Calculated properties

KCs3Te (space group Pm-3m, no. 221) was studied in DFT-PBE, where its crystal density equals 2.20 g/cm3, its E_hull (compound itself excluded from the hull) equals 86 meV atom⁻¹, its E_coh equals 1.63 eV per atom and its DOS(EF) equals 0.19 per eV per atom.
Within r²SCAN+rVV10, BiPtCa (space group F-43m, no. 216) is found to have a crystal density of 9.73 g/cm3, an E_coh of 4.44 eV per atom and a DOS(EF) of 0.633 per eV per atom.
Be2TeSe (space group P-4m2, no. 115) was studied in vdW-DF-cx, where its crystal density equals 4.72 g/cm3 and its E_hull (compound itself excluded from the hull) equals 37 meV atom⁻¹.
AlNbTiB6 (space group P-6m2, no. 187) was studied in DFT-r2SCAN, where its crystal density equals 4.95 g/cm3, its E_coh equals 6.39 eV per atom and its DOS(EF) equals 0.17 per eV per atom.
TcMoCl7 (space group P1, no. 1) was studied in r²SCAN+rVV10, where its crystal density equals 3.59 g/cm3, its E_hull (compound itself excluded from the hull) equals 55 meV atom⁻¹ and its E_coh equals 3.51 eV per atom.
Mo3TaN4 (space group P-6m2, no. 187) was studied in DFT-PBEsol, where its crystal density equals 10.87 g/cm3, its average nearest-neighbour interatomic distance equals 2.162 Å, its a equals 2.857 Å, its lattice parameter c equals 11.34 Å and its Ta-site bond length averaged over the 6 nearest neighbours equals 2.173 Å.
GaCaGeH (space group P3m1, no. 156) was studied in DFT-PBEsol, where its crystal density equals 4.490 g/cm3, its average nearest-neighbour interatomic distance equals 2.078 Å, its a equals 4.104 Å, its lattice parameter c equals 4.650 Å and its Ca-site bond length averaged over the 3 nearest neighbours equals 2.387 Å. As measured, GaCaGeH (P3m1) has a = 4.151, c = 4.8 Å (diffraction).
Within DFT-r2SCAN, Lu2PdAl (space group Fm-3m) is found to have a crystal density of 9.53 g/cm3, an E_hull (compound itself excluded from the hull) of 66 meV atom⁻¹, an E_coh of 4.72 eV per atom and a DOS(EF) of 0.56 per eV per atom.
Mg4TeSe3 (space group Cm, no. 8) was studied in DFT-PBEsol, where its crystal density equals 3.445 g/cm3, its average nearest-neighbour interatomic distance equals 2.597 Å, its a equals 15.73 Å, its b equals 4.312 Å, its lattice parameter c equals 7.439 Å and its lattice angle β of the conventional cell equals 118.1 degrees.
Within r²SCAN+rVV10, MoHg2P2S2 (space group P3m1) is found to have a crystal density of 7.07 g/cm3, an E_hull (compound itself excluded from the hull) of 30 meV atom⁻¹ and an E_coh of 3.36 eV per atom.
Within rev-vdW-DF2, ScAuCs2I6 (space group P4/mmm, no. 123) is found to have a crystal density of 5.20 g/cm3.
MgNb3Ni2B4 (space group Pmmm) was studied in DFT-PBE, where its crystal density equals 6.64 g/cm3, its E_hull (compound itself excluded from the hull) equals 70 meV atom⁻¹, its E_coh equals 6.25 eV per atom and its DOS(EF) equals 0.68 per eV per atom.
Within DFT-r2SCAN, CaFe2O4 (space group R-3m) is found to have a crystal density of 4.15 g/cm3 and an E_coh of 5.35 eV per atom. Experimentally, CaFe2O4 (Pnma) has a density of 4.68 g/cm³.
YAsS (space group P4/nmm, no. 129) was studied in DFT-r2SCAN, where its crystal density equals 5.25 g/cm3, its E_hull (compound itself excluded from the hull) equals 18 meV atom⁻¹, its E_coh equals 5.10 eV per atom and its DOS(EF) equals 0.066 per eV per atom.
Within r²SCAN+D4, C2NCl5 (space group P21/m, no. 11) is found to have a crystal density of 1.77 g/cm3.
Within r²SCAN+rVV10, InAuCl4 (space group C2/c, no. 15) is found to have a crystal density of 4.68 g/cm3, an E_hull (compound itself excluded from the hull) of 77 meV atom⁻¹ and an E_coh of 2.95 eV per atom.